Simulation summary

At the rSCAN level, ScRuCoIn (F-43m) shows an average DOS within approximately ±0.2 eV of the Fermi level of 0.935 states/eV per atom and an average Fermi velocity of 2.932 10⁵ m/s.

In the lab, C11H8N4 (P21/m) shows a volume of 10.39 Å³/atom (293 K, diffraction). According to r2SCAN+rVV10, C11H8N4 (P21/m) has an atomic volume of 10 Å³ per atom.

According to r2SCAN+U, LiMoSiO$_4$ (No. 63) has an energy separation to the next valence band of the same spin of 0.02 eV.

At the r2SCAN + SOC level, holes in HgCd2Te2Se (Cmc21) (remark: The undoped crystal's own electrons and holes change the coefficient by 10 μV/K or more up to 10¹⁸ per cm³ at 600 K and up to 10¹⁹ at 900 K, and the second set's often at heavier doping and lower temperature too. Those values, of which some even have their sign reversed, hang on the gap, and on giving electrons and holes the same relaxation time. r2SCAN usually makes a gap too narrow. HSE06 gives these bands a gap of 0.78 eV) shows a maximum S²σ/τ at room temperature of 4.9 ×10¹⁰ W/(m K² s), a maximum S²σ/τ at 600 K of 14 ×10¹⁰ W/(m K² s) and a maximum S²σ/τ at 900 K of 24 ×10¹⁰ W/(m K² s).

According to DFT (r2SCAN), YMgNi2Ge2 (P-3m1) has an Im ε$_{inter}$ at ħω = 3 eV of 8.4 and an Im ε$_{inter}$ at ħω = 5 eV of 9.8.

According to rMGGAC, Rb$_2$AcYSe$_4$ (No. 10) has a calculated E$_g$ of 2.9 eV.

According to r2SCAN + SOC, electrons in Nd(OH)2Cl (P21/m) has an absolute Seebeck coefficient S(T = 300 K) at doping level N = 1e+18 cm⁻³ of -489 μV K⁻¹, an absolute Seebeck coefficient S(T = 300 K) at doping level N = 1e+19 cm⁻³ of -294 μV K⁻¹, an absolute Seebeck coefficient S(T = 300 K) at doping level N = 1e+20 cm⁻³ of -122 μV K⁻¹ and an absolute Seebeck coefficient S(T = 300 K) at doping level N = 1e+21 cm⁻³ of -40 μV K⁻¹.

According to DFT (r2SCAN), the (20-1) surface of brezinaite (Cr3S4) (C2/m) (ending in S over Cr) has a scalar surface stress ½ Tr f (positive if tensile) of 1.2 N/m.

According to DFT (r2SCAN), Mg$_2$Pd$_3$Au$_3$ (No. 47) has an atomic volume of 16 Å³ per atom.

At the MACE-MPA-0 (machine-learned potential) level, Ti5C4N (Immm) shows an atomic volume of 10 Å³ per atom.

At the r2SCAN shifted to the HSE06 gap level, KCr3S5 (C2/m) shows a long-wavelength index of refraction of 2.74, an electronic part of the relative permittivity (ε$_{el}$) of 7.52, a refractive index n (λ = 589 nm) of 3.11, a birefringence Δn at long wavelengths of 0.159, a birefringence Δn at 589 nm of 0.245 and a direct-transition absorption onset at α = 1 × 10⁴ cm⁻¹ of 2.48 eV.

At the DFT (r2SCAN) level, GaF$_2$ (No. 15) shows an electron effective mass at 12° from the normal to the bc plane of 0.56 m_0, an effective electron mass at 12° to the c direction of 0.59 m_0 and an electron effective mass along the b axis of 0.60 m_0.

At the DFT (r2SCAN) level, Nb3Ge2 (P4/mbm) shows a ρλ product along the least favorable axis of 24.5 ×10⁻¹⁶ Ω m².

According to r2SCAN+rVV10, RbSb$_3$Se$_5$ (No. 14) has a 4p orbital population per Rb atom (occupied states) of 6.0, a centroid of the occupied Rb 4p PDOS (E$_{VBM}$ = 0) of -10.73 eV, a 5s orbital population per Sb atom (occupied states) of 1.8, a centroid of the occupied Sb 5s PDOS (E$_{VBM}$ = 0) of -8.51 eV, a 5p orbital population per Sb atom (occupied states) of 2.6 and a 4p orbital population per Se atom (occupied states) of 4.5.

According to hybrid DFT (HSE06), HfP$_2$O$_6$F$_2$ (No. 164) has an electronic part of the relative permittivity (ε$_{el}$) of 2.55, a refr. index of 1.60, a birefringence of 0.113, a R (below E$_g$) of 0.053 and an α$_{el}$ of 11.9 Å³ per formula unit.

At the SCAN level, Al2S2Se (Immm) (remark: doubtful: it includes the strain energy of another functional's geometry) shows an E$_{form}$ of -1.0 eV per atom.

According to PET-MAD-S 1.6 (machine-learned potential), YRuRhAs$_2$ (No. 119) has a lowest optical phonon frequency at Γ (imaginary shown as negative) of 109.9 1/cm.

At the DFT (r2SCAN) level, HfZr$_3$N (No. 221) shows an Im ε$_{inter}$ at ħω = 0.5 eV of 38, an Im ε$_{inter}$ at ħω = 0.75 eV of 34, an Im ε$_{inter}$ at ħω = 1 eV of 35, an Im ε$_{inter}$ at ħω = 1.25 eV of 24, an Im ε$_{inter}$ at ħω = 1.5 eV of 21 and an Im ε$_{inter}$ at ħω = 2 eV of 19.

According to r2SCAN+rVV10, Fm-3m MgS(100) on Pm-3m BaZrO3(100) has a work of interfacial separation of 0.857 J/m^2, a shortest interatomic distance across the interface of 2.13 Å and an interface dipole Δ of 0.990 eV.

At the DFT (r2SCAN) level, TaNb$_2$W$_2$Ru (No. 65) shows a calculated E$_g$ of 0.0 eV.

According to DFT (r2SCAN), the (1 1 1) surface of CsCl-type FeRh (outermost layer Fe, subsurface Rh and, on the other side, outermost layer Rh, subsurface Fe) has an average surface energy of 2.40 J/m^2 and an average isotropic surface stress (positive = tensile) of 1.8 N/m.

According to r2SCAN+rVV10 with HSE06 band edges, NiF$_2$(100) (P4$_2$/mnm) on a CaF$_2$(110) (Fm$\bar{3}$m) substrate has a VBO (NiF$_2$ − CaF$_2$) of 1.04 eV and a CBO (NiF$_2$ − CaF$_2$) of -2.46 eV.

At the DFT (r2SCAN) level, Ba$_2$CdAs$_2$ (No. 36) (remark: signs depend on the cell's orientation) shows a second-order NLO tensor element d$_{33}$ of -18.3 pm/V, a second-order NLO tensor element d$_{31}$ of -10.9 pm/V and a second-order NLO tensor element d$_{32}$ of 4.44 pm/V.

At the DFT (r2SCAN) level, Nb2AuC (R3m) shows a C-site field-gradient asymmetry parameter of 0.00.

At the DFT (r2SCAN) level, YAlCO (No. 186) (remark: without LO-TO splitting) shows a highest phonon wavenumber at q = 0 (without LO–TO splitting) of 797 1/cm.

According to DFT (r2SCAN), NdBi(PO$_4$)$_2$ (No. 119) (remark: 4f levels left out) has an E$_{hull}$ of 24 meV atom⁻¹, a crystallographic density D$_x$ of 5.74 g/cm^3 and a formation enthalpy with spin-orbit coupling of -2.607 eV per atom.

According to DFT-PBEsol, Ga$_2$B$_2$As$_2$PSb (No. 3) (remark: without LO-TO splitting) has a highest phonon wavenumber at q = 0 (without LO–TO splitting) of 607 1/cm.

At the optPBE-vdW level, a film with its surfaces parallel to the (010) planes of MgCdZn$_3$Te$_5$ (around 9 Å in thickness, indices relative to the ordered structure's axes, outermost Te exchanged for Se) shows an ionization energy of 5.6 eV.

At the r2SCAN with HSE06 band edges level, $\mathrm{v_{Si}}$ in antifluorite Mg$_2$Si (defect formation energy minimized over growth conditions) (remark: further charges may be stable) shows a formation energy (charge +2, Fermi level at VBM) of 1.05 eV, a formation energy (charge +1, Fermi level at VBM) of 1.58 eV and a formation energy (charge 0, Fermi level at VBM) of 2.13 eV.

At the r2SCAN with HSE06 band edges level, K on Ba's site in BaCu2GeS4 (P3121) shows a charge-state transition level (0/-) referenced to the VBM of 0.10 eV and a charge-state transition level (0/-) under the CBM of 2.29 eV.

According to DFT (r2SCAN), Sc$_4$Se$_3$S (No. 65) has an unscreened Drude plasma frequency ħω_p of 3.59 eV, a minimum unscreened plasma energy over polarizations of 2.92 eV, an energy of the lowest plasmon mode of 2.56 eV, an energy width of the transparent range above the plasmon of 0.00 eV, a localized surface plasmon resonance quality factor −ε$_1$/ε$_2$ at 633 nm of 0.91 and an opaque-surface solar absorptance α$_{sol}$ of 44 %.

At the MACE-MPA-0+D3(BJ) (machine-learned potential) level, Ga2SnSi3O11 (P1) shows a lowest optical phonon frequency at Γ (imaginary shown as negative) of 61.86 1/cm.